DFT results

r2SCAN meta-GGA predicts that Cd5OTe4 (space group I-4m2) (under an applied pressure of 1 GPa) has an average volume per atom of 30 Å3/atom.

DFT (PBEsol) predicts that ordered PbS0.4Se0.4Te0.2 (space group R3m) (+1% [0001] uniaxial strain) has a wavenumber of the lowest-lying optical phonon at the Brillouin zone centre (negative if imaginary) of 30.76 cm-1.

HSE06 hybrid DFT gives the Cd_Sn defect in Sn3Zr5 (space group P63/mcm) (1 out of 12) (remark: doubtful: it includes the strain energy of another functional's geometry) a substitution energy E_sub of 1.7 eV.

HSE06 hybrid DFT predicts that BLiS3Sr (space group Pnma) has an optical dielectric constant of 4.21, a refractive index n of 2.05, a linear birefringence of 0.126, a below-gap reflectance of 0.119 and an electronic polarizability of 15.0 Å³ per formula unit.

r²SCAN with HSE06 band edges predicts that As on Si's site in tetragonal SiS2 (space group I-42d) (in the growth that favours it most) has an energy of defect formation with the Fermi level at the gap centre of 1.19 eV.

r2SCAN meta-GGA predicts that Ag3Pd2Y (space group P6/mmm) has a formation energy of -0.3 eV atom⁻¹.

r2SCAN meta-GGA gives AuCsSe3 (space group C2/c) an average volume per atom of 33 Å3/atom. Experiment gives it a volume of 31.67 Å³/atom (diffraction).

r²SCAN and HSE06 predicts that Cu2AsPO7 (space group Cm) has a static k value of 9.

HSE06 hybrid DFT gives BaSrTi2O6 (space group P4/mmm) (+0.8% biaxial strain in the (001) plane) a computed energy gap of 3.2 eV. As measured, BaSrTi2O6 (alloy, Pm-3m) has a band gap of 3.46 eV (film, optical absorption edge).

r2SCAN meta-GGA gives ZnGeF6 (zinc hexafluorogermanate) (space group R-3) (temp. 300 K) a heat-carrier mean free path (median) of 19 nm, a median group velocity v_g of the heat carriers of 3.0 km s⁻¹ and a thermal-conductivity-weighted median phonon lifetime of 6.8 ps.

r²SCAN+rVV10 gives Cs3GeTe3 (space group C2/c) a computed smallest valence-to-conduction band separation at the same k-point of 1.48 eV and a computed band gap including spin-orbit coupling of 1.35 eV.

HSE06 hybrid DFT gives Mn2P2O7 (manganese(II) pyrophosphate) (space group P21/c) a computed energy gap of 4.7 eV.

r2SCAN meta-GGA predicts that CuP2Sr (space group Fmm2) has a reflectance (λ = 450 nm) of 31 %, a reflectance (λ = 550 nm) of 35 %, a reflectance (λ = 633 nm) of 35 % and a reflectance (λ = 650 nm) of 34 %.

r2SCAN meta-GGA predicts that Y5Rh4Ir (space group P4/mmm) has an ε_2^inter(0.5 eV) of 88, an ε_2^inter(0.75 eV) of 53, an ε_2^inter(1 eV) of 34, an ε_2^inter(1.25 eV) of 21, an ε_2^inter(1.5 eV) of 15 and an ε_2^inter(2 eV) of 8.6.

r2SCAN meta-GGA predicts that the (010) surface of ZrNb2C3 (space group Immm) (remark: on (010), next to C and Zr) has a dissociation barrier of adsorbed H2 (r2SCAN) of 0.71 eV, a kinetic barrier to dissociative adsorption of H2 gas with the r2SCAN meta-GGA of 0.55 eV, a final-state energy for H2 dissociation onto adjacent sites (r2SCAN) of 0.43 eV and a r²SCAN transition state energy for dissociative chemisorption of H2 of 0.55 eV.

HSE06 hybrid DFT predicts that AgF (space group P63/mmc) (-2.4% biaxial strain in the (0001) plane) (remark: doubtful: it relaxed to a cell whose proportions differ from the given one's by over 8%) has a computed energy gap of 1.6 eV. Experiment gives unstrained AgF (Fm-3m) a band gap of 2.8 eV (4.8 K).

HSEsol gives C18H12N2Te2 (space group C2) a computed energy gap of 3.0 eV.

r²SCAN+rVV10 shifted to the HSE06 gap gives C21H48N3NaZn (space group P1) a n(589 nm) at 40° from the a axis of 1.60, a n(589 nm) at 51° from the a axis of 1.61 and a refractive index n for 589 nm light polarised at 50° to the c axis of 1.65.

r2SCAN meta-GGA predicts that Cu8Ga2Al (space group C2/m) has an average volume per atom of 12 Å3/atom.

r2SCAN meta-GGA predicts that Au3Ge4SnSr2 (space group P-4m2) has a nearest-neighbour bond length d(Au–Ge) of 2.52 Å, a nearest-neighbour bond length d(Sn–Ge) of 2.76 Å and a nearest-neighbour bond length d(Sr–Ge) of 3.44 Å.

r²SCAN+D3(BJ) predicts that VNO2F6 (space group Cmmm) (remark: doubtful) has a directional harmonic mean hole mass ⟨1/m_h*⟩⁻¹ of 5.441 m_e.

r²SCAN+rVV10 gives BiK2Li (space group Cmcm) a hole effective mass along a of 1.4 m_e, a c-axis hole mass m_h,c of 2.2 m_e and a hole effective mass along b of 4.7 m_e.

r2SCAN meta-GGA predicts that Al2GeO4 (space group Ama2) (temp. 600 K) has a phonon thermal conductivity along the a axis of 4.8 W/m-K, a κ_lat (b axis) of 4.4 W/m-K and a c-axis lattice thermal conductivity of 6.6 W/m-K.

HSE06 hybrid DFT predicts that Nb2O9Ra3V (space group P-3m1) has a computed energy gap of 1.7 eV.

r²SCAN+U gives Co3Ni2O8 (space group P-1) a phonon band center of 431 cm-1, a Debye temperature from the first moment of the phonon density of states of 827 K, a widest gap in the phonon density of states of 17 cm-1, a ZPE of 80.1 meV per atom and a constant-volume specific heat capacity at 298 K of 0.534 J/(g K).

r²SCAN+rVV10 gives MnPu2Se6Tl3 (space group C2/m) a (ρλ)_max (worst transport axis) of 485 ×10⁻¹⁶ Ω m² and a degree of spin polarization of the current of 100 %.

r²SCAN+rVV10 gives Bi4Ca4Sr3 (space group Immm) a modulus of rigidity of 18.4 GPa, an E of 46.6 GPa, a Poisson's coefficient ν of 0.27, a theoretical density of 5.34 g/cm^3, a modulus of hydrostatic compression of 33.1 GPa and a universal anisotropy index (5G_V/G_R + K_V/K_R − 6) of 0.49.

PET-OMAD-S (machine-learned potential) gives AlB2P3 (space group P3m1) (under an applied pressure of 12 GPa) a wavenumber of the lowest-lying optical phonon at the Brillouin zone centre (negative if imaginary) of 101.8 cm-1.

SevenNet-0 (machine-learned potential) predicts that Sc5Bi4Se (space group I4/mmm) has an elastic tensor component C44 of 13.32 GPa, a Hill-averaged Poisson ratio of 0.365, a polycrystalline longitudinal sound velocity of 3.445 km s⁻¹, a transverse sound velocity v_t of the polycrystalline aggregate of 1.586 km s⁻¹ and a Debye temperature (elastic) of 178.8 K.

r2SCAN meta-GGA gives GeSe3Si2Y6 (space group C2/m) a volume-specific absorption cross-section σ_abs/V of a small sphere in H₂O (400–700 nm) of 16 μm²/μm³ and a volume-specific absorption cross-section σ_abs/V of a small sphere in H₂O (700–1350 nm) of 6.5 μm²/μm³.

r²SCAN shifted to the HSE06 gap gives H4MgRb2 (space group Pnma) a refractive index n (λ → ∞) of 1.62, an optical dielectric constant of 2.62, a real part of the complex refractive index at 589 nm of 1.66, a birefringence in the long-wavelength limit of 0.004, a birefringence at a wavelength of 589 nm of 0.003 and an Abbe number V_d of 23.

r²SCAN+U+rVV10 gives WBr2Cl2 (space group C2/m) an average volume per atom of 27 Å3/atom.